{"formula": "intermetallic Au3AgIn", "sg": "P3m1", "xc": "r²SCAN", "electronic DOS in a window of about ±0.2 eV centered on the Fermi energy [states/eV per atom]": 0.316}
{"formula": "zinc-blende Sn0.5Ge0.5", "case": "(001) plane strained biaxially by +1.5%", "xc": "PBEsol", "electronic DOS in a window of about ±0.2 eV centered on the Fermi energy [states/eV per atom]": 0.056, "Hill-averaged shear modulus GH [GPa]": 30.07, "VRH Young's modulus [GPa]": 74.95, "E_strain [meV atom⁻¹]": 2.958, "average in-plane stress (σxx + σyy)/2 (tensile > 0) [GPa]": 1.085, "VRH Poisson's ratio": 0.246}
{"formula": "fcc iridium", "case": "(001) plane strained biaxially by +1.5%", "xc": "WC", "electronic DOS in a window of about ±0.2 eV centered on the Fermi energy [states/eV per atom]": 0.926, "mean carrier speed at the Fermi energy [10⁵ m/s]": 7.772, "free-carrier plasma energy averaged over all directions [eV]": 10.57, "Drude plasma frequency for light polarized in the basal plane [eV]": 10.62, "Drude plasma frequency for light polarized along c [eV]": 10.46, "ρ0λ averaged over transport directions [10⁻¹⁶ Ω m²]": 3.707, "expt.": "Ir (Fm-3m): product of resistivity and mean free path = 3.8 10⁻¹⁶ Ω m² (film, 295 K, by Fuchs' model, Fuchs-Sondheimer fit of resistivity against thickness)"}
{"formula": "Cr3Si-type PtTi3", "xc": "LDA", "electronic DOS in a window of about ±0.2 eV centered on the Fermi energy [states/eV per atom]": 1.157}